C11H7ClN4O (P-1) / HSE06 / calculated direct gap E_g^dir: 3.34 eV / calculated E_g (with SOC): 3.30 eV
Ca4(CN2)N2 (Pnma) / GW (G₀W₀@r2SCAN) / calculated direct gap E_g^dir: 3.05 eV / Z_VBM: 0.74 / QP renormalization factor Z_CBM: 0.81
Sr7H12At2 (P-6) / HSE06 / calculated direct gap E_g^dir: 4.50 eV / calculated E_g (with SOC): 3.68 eV / calculated lowest direct bandgap including spin-orbit interaction: 4.15 eV
WTe2 (P-6m2) / GW (G₀W₀@r2SCAN) / calculated direct gap E_g^dir: 1.34 eV / Z_VBM: 0.74 / QP renormalization factor Z_CBM: 0.76 / calculated E_g (with SOC): 1.00 eV / calculated lowest direct bandgap including spin-orbit interaction: 1.06 eV; vs lab value: WTe2 (1T' monolayer, Pmn21): band gap 0.06 eV (monolayer, film, doped, ARPES)
AgSnF6 (P-1) / HSE06 / calculated direct gap E_g^dir: 2.97 eV / calculated E_g (with SOC): 2.87 eV
Be2Ac2SiO7 (P-421m) / HSE06 / calculated direct gap E_g^dir: 5.85 eV / calculated E_g (with SOC): 5.76 eV / calculated lowest direct bandgap including spin-orbit interaction: 5.76 eV
PdFeKF6 (P312) / HSE06 / calculated direct gap E_g^dir: 4.14 eV
NbGaF6 (R-3) / r2SCAN / calculated direct gap E_g^dir: 3.49 eV